DFT results

When InAl5PSb5 [P3m1] is calculated with HSE06, the theoretical min. direct gap is 0.393 eV.
When ilmenite-type MgGeO3 [R-3] (-1% uniaxial strain along [1-100]) is calculated with PBEsol, the theoretical min. direct gap is 4.106 eV. When unstrained MgGeO3 (Pbca) is measured, the optical gap is 5.68 eV (polycrystal, 295 K, diffuse reflectance).
When Cs2LiAlCl6 [Fm-3m] (biaxially strained by +2.25% in the (111) plane) is calculated with DD-r²SCANH, the theoretical min. direct gap is 7.275 eV.
We ran HSEsol on ordered HfS1.5Se0.5 [P-3m1] and found that its theoretical min. direct gap is 1.523 eV.